At the r2SCAN level, Sr2Ag(PO4)2 (C2/m) (at 300 K) shows a lattice thermal conductivity (a) of 2.4 W/(m K), a lattice thermal conductivity (b) of 2.3 W/(m K) and a lattice thermal conductivity (c) of 1.9 W/(m K). At the r2SCAN level, Ta3Se4 (P63/m) shows an interband ε2 (0.5 eV) of 6.7, an interband ε2 (0.75 eV) of 4.5, an interband ε2 (1 eV) of 4.0, an interband ε2 (1.25 eV) of 5.7, an interband ε2 (1.5 eV) of 7.6 and an interband ε2 (2 eV) of 13. According to r2SCAN, substitutional Cd on the Bi site in tetragonal FeBi2 (No. 140) (1 in every 16 substituted) (remark: doubtful: it includes the strain energy of another functional's geometry) has a substitution energy of -0.4 eV. At the an estimate of Ce³⁺'s light (PBEsol ΔSCF and a learned potential's force constants, scaled to measurement) level, tetragonal Gd3Al4Si2O4N7 (No. 100) shows an estimated energy of Ce³⁺'s 5d-4f emission of 2.26 eV. At the r2SCAN+rVV10 shifted to the HSE06 gap level, triclinic C10H6N6O3 (No. 2) shows an onset of direct absorption at 1 per μm of 3.25 eV, a calculated onset above band gap of 0.15 eV, an onset of direct absorption at 10 per μm of 3.94 eV, a direct absorption at 589 nm of 0.00 per μm and an efficiency of an ideal solar cell 0.5 μm thick by direct absorption of 1.5 %. At the r2SCAN level, orthorhombic CaZnO2 (No. 62) (T = 300 K) shows a lattice thermal conductivity of 3.6 W/(m K), an isotopically pure lattice thermal conductivity of 3.6 W/(m K), a lattice thermal conductivity in 100 nm grains of 3.1 W/(m K), a lattice thermal diffusivity of 1.2 mm²/s, an isochoric heat capacity of 2.90 MJ/(m³ K) and a heat capacity weighted anharmonic linewidth percent of frequency of 3.9. According to r2SCAN+rVV10 shifted to the HSE06 gap, HgUI6 (P-1) has a refractive index at long wavelengths of 2.21, an electronic permittivity of 4.89, a refractive index at 589 nm of 2.38, a birefringence at long wavelengths of 0.256, a birefringence at 589 nm of 0.340 and an onset of direct absorption at 1 per μm of 2.31 eV. According to HSE06, orthorhombic PtCuAsS2 (No. 36) has a formation energy of -0.5 eV per atom. At the r2SCAN + spin-orbit coupling level, K3LiNiO4 (C2/c) shows a spin magnetisation of 0.17 T. At the r2SCAN level, BaLaIn (P4/nmm) shows a field gradient Vzz (Ba) of 6.19 ×10²¹ V/m², a field gradient's asymmetry (Ba) of 0.00, a quadrupole coupling size (Ba) of 35.3 MHz, a highest NQR line (Ba) of 17.7 MHz, a field gradient Vzz (La) of -3.97 ×10²¹ V/m² and a field gradient's asymmetry (La) of 0.00. According to LDA (VWN), tetragonal MnGaSn (No. 107) ((001) biaxial strain, ε = +1.5%) has a density of states within about 0.4 eV of the Fermi level of 0.754 states/eV per atom and a largest spin moment on one atom of 3.208 μB. According to diffusion Monte Carlo on cohesion (with LDA's fixed nodes, against r2SCAN), 4H-SiC has a correction by diffusion Monte Carlo to the cohesive energy of 0.08 eV per atom.